Crystal & Symmetry & Case & Theory & Remark & Computed bandgap [eV] & observed \\
\hline
Nb$_{5}$Fe & Cmmm & - & HISS & - & 0.00 & - \\
Au & Fm$\bar{3}$m & +3% uniaxial strain along [110], other dimensions held & DFT (r2SCAN) & - & 0.00 & unstrained Au (Fm-3m): band gap 0 eV (a metal, no gap) \\
Cu2SBr2 & C2/m & - & DFT (r2SCAN) & - & 0.00 & - \\
CaMn(SeO$_{4}$)$_{2}$ & I$\bar{4}$m2 & - & GW (G0W0@r2SCAN) & - & 5.98 & - \\
BaAu$_{6}$Si & R$\bar{3}$m & - & hybrid DFT (HSE06) & - & 0.00 & - \\
YPt2B2 & Fddd & - & SCAN & - & 0.00 & - \\
Cd$_{2}$GeS$_{4}$ & I$\bar{4}$2m & - & hybrid DFT (HSE06) & - & 3.03 & - \\
Ca$_{0.25}$Sr$_{1.75}$SiO$_{4}$ & P2$_{1}$/c & random substitutional alloy & hybrid DFT (HSE06) & - & 6.33 & - \\
Ba$_{2}$GaSe$_{4}$ & P2$_{1}$/c & on the r2SCAN+rVV10 structure & G0W0@r2SCAN & - & 2.53 & band gap 1.63 eV (UV/vis/NIR diffuse reflectance) \\
C12H4F4Cl2Se2 & P-1 & -1.5% uniaxial strain along [010] & GAM & - & 1.60 & - \\
Ir$_{2}$SnPb & P$\bar{6}$m2 & - & AM05 & - & 0.00 & - \\
Ta$_{4}$V$_{3}$ & P6/mmm & - & hybrid DFT (HSE06) & - & 0.00 & - \\
hexagonal-diamond Ge & P6$_{3}$/mmc & - & hybrid DFT (HSE06) & - & 0.39 & - \\
AlVTe2O8 & P21/c & - & DFT-PBE & - & 2.79 & band gap 2.9 eV (UV-vis diffuse reflectance) \\
Rb$_{2}$SrNpTe$_{4}$ & P2/m & - & hybrid DFT (HSE06) & - & 1.07 & - \\
Y$_{3}$SbS$_{6}$ & R$\bar{3}$ & - & DD-r2SCANH with spin-orbit coupling & - & 2.49 & - \\
Fe$_{7}$Ga & I4/mmm & +1.5% biaxial strain in the (110) plane & hybrid DFT (HSE06) & - & 0.00 & - \\
tetragonal Ba$_{2}$YCu$_{3}$O$_{6}$ & P4/mmm & - & DFT (r2SCAN) & - & 0.15 & optical gap 1.7 eV (tetragonal, charge-transfer gap of semiconducting phase) \\
Ca$_{0.25}$Gd$_{0.75}$TiO$_{3}$ & Pnma & random substitutional alloy & hybrid DFT (HSE06) & - & 1.28 & - \\
Ag2P7 & C2/m & - & DFT (r2SCAN) & - & 1.14 & - \\
Nb$_{2}$V$_{3}$Fe & R$\bar{3}$m & +3% biaxial strain in the (0001) plane & hybrid DFT (HSE06) & - & 0.00 & - \\
(100)-oriented Mg$_{2}$Zn$_{3}$Te$_{5}$ surface & I$\bar{4}$m2 & 8.8 Å film & HSE12 & - & 3.13 & - \\
Li$_{3}$PO$_{4}$ & I$\bar{4}$2m & - & TASK & - & 8.87 & Li3PO4 (Pnma): optical gap 8.16 eV (single crystal, 293 K, optical absorption edge at K = 100 cm-1) \\
Pb$_{2}$SeTe & Cm & - & hybrid DFT (HSE06) & - & 0.98 & PbSe0.5Te0.5 (alloy, Fm-3m): band gap 0.3 eV (300 K, optical gap) \\
TbTmCu$_{2}$O$_{2}$Se$_{2}$ & P4mm & - & hybrid DFT (HSE06) & 4f levels left out & 2.35 & - \\
Rh$_{2}$AgGe & Pm$\bar{3}$m & - & SCAN & - & 0.00 & - \\
wurtzite-derived Mg2SbN3 & Cmc21 & (110) surface, 15.4 Å film & HISS+SOC & - & 3.08 & - \\
CuAlTe$_{2}$ & R3m & +4.5% uniaxial strain along [1-100], other dimensions held & DFT (r2SCAN) & - & 0.00 & unstrained CuAlTe2 (I-42d): band gap 2.06 eV \\
Ba2NdSbO6 & Fm-3m & - & hybrid DFT (HSE06) & 4f levels left out & 5.71 & - \\
NaLa(CO$_{3}$)$_{2}$ & Pmc2$_{1}$ & - & hybrid DFT (HSE06) & - & 6.59 & - \\
Zn$_{5}$SeS$_{4}$ & I$\bar{4}$m2 & - & an optimally tuned hybrid with spin-orbit coupling & - & 3.64 & - \\
Ba$_{2}$Gd$_{2}$O$_{5}$ & P4mm & - & hybrid DFT (HSE06) & - & 3.90 & - \\